Computed values

According to PET-MAD-S 1.6+D3(BJ) (machine-learned potential), GeS2 [P42/nmc] (at 3 GPa) has a cell volume per atom of 20.5 A^3/atom. As measured, GeS2 (I-42d) at ambient pressure has a volume of 22.88 Å³/atom (diffraction).
According to r2SCAN meta-GGA, CsYMo2O8 [P2/c] has a first-order pressure coefficient of the electronic gap of -5.2 meV/GPa, a calculated band-gap deformation potential dE_g/d ln V of 0.19 eV, a calculated dE_g^dir/d ln V of 0.18 eV and a bulk modulus of 35.7 GPa.
According to r2SCAN meta-GGA, LiIn(CN2)2 [Pbcn] has an ωLO,max of 2258 cm⁻¹.
According to r2SCAN and PBEsol+U, Ba2YbSbO6 [Fm-3m] has a frequency of the strongest IR mode of 609 cm⁻¹, an intensity of the strongest infrared line of 3070 km/mol, a total integrated IR intensity of 8239 km/mol and an ωLO,max of 698 cm⁻¹.
At the r2SCAN+rVV10 level, C22H16N2O [P1] shows a N 2p PDOS per atom integrated over occupied states of 3.2 and a N 2p-band center vs. VBM (occupied states) of -5.53 eV.
According to r2SCAN+rVV10, LiCdInBr4 [P21/m] has a shortest Li–Br bond length of 2.48 angstrom, a shortest Cd–Br bond length of 2.59 angstrom and a shortest In–Br bond length of 3.23 angstrom.
At the r2SCAN meta-GGA level, Nb4V2Ga3N3 [C2/c] shows an average Bader charge of Nb of 1.25 e, an average Bader charge of V of 1.15 e, an average Bader charge of Ga of -0.68 e and an average Bader charge of N of -1.75 e.
According to HSE06 hybrid DFT, α-SnSe has a clamped-ion dielectric permittivity ε(∞) of 14.5, a refraction index of 3.81, a Δn of 0.247, an electronic zero-frequency reflectivity R(0) of 0.341 and an αe of 10.6 Å³ per formula unit. Measurements on it find an electronic permittivity of 16 (single crystal, along c, 295 K, far-infrared reflectance) and a refractive index of 3.9 (orthorhombic distorted rock salt, 300 K).
At the GGA-PBEsol level, YCd2PO6 [R-3] shows a lowest optical phonon frequency at Γ (imaginary shown as negative) of 63.49 cm⁻¹, a direction-averaged optical dielectric constant of 4.770, a directionally averaged long-wavelength refractive index of 2.184 and an optical anisotropy Δn (ne − no) of -0.062.
According to HSE06 with spin–orbit coupling, HfZnPN [R-3m] has a σaa/τ at zero doping and T = 600 K of 0.0054 ×10¹⁸ per Ω m s, a σaa/τ at zero doping and T = 900 K of 0.13 ×10¹⁸ per Ω m s, a σc/τ (undoped, 600 K) of 0.0017 ×10¹⁸ per Ω m s and a σc/τ (undoped, 900 K) of 0.034 ×10¹⁸ per Ω m s.
According to r2SCAN meta-GGA, MgGa2P2 [P63/mmc] has a B0 of 77 GPa.
According to r2SCAN meta-GGA, EuNi2Si2 [I4/mmm] has an interband part of Im ε(ω) at a photon energy of 0.5 eV of 80, an interband part of Im ε(ω) at a photon energy of 0.75 eV of 54, an interband part of Im ε(ω) at a photon energy of 1 eV of 30, an interband part of Im ε(ω) at a photon energy of 1.25 eV of 18, an interband part of Im ε(ω) at a photon energy of 1.5 eV of 13 and an interband part of Im ε(ω) at a photon energy of 2 eV of 8.0.
According to PBEsol+U, Ba3Fe2PtO9 [P63mc] has a maximum thickness-shear-mode (TSM) coupling coefficient k² of 2.1 %, a maximum e31,f of 0.48 C m⁻² and a maximum energy harvesting figure of merit of 0.86 GPa.
According to HSE06 hybrid DFT, Na3LaPu2S6 [C2/m] has a calculated minimum direct energy gap of 2.47 eV.
At the r2SCAN meta-GGA level, ZrNi15Sb4 [P4/mmm] shows a 4d-projected local density of states at the Fermi level per eV per zirconium atom of 0.29, a 3d-projected local density of states at the Fermi level per eV per nickel atom of 0.79, a 5s-projected local density of states at the Fermi level per eV per antimony atom of 0.019 and a 5p-projected local density of states at the Fermi level per eV per antimony atom of 0.58.
According to r2SCAN meta-GGA, ScTaRu [I4/mmm] has a ρλ along the worst axis of 50.0 ×10⁻¹⁶ Ω m².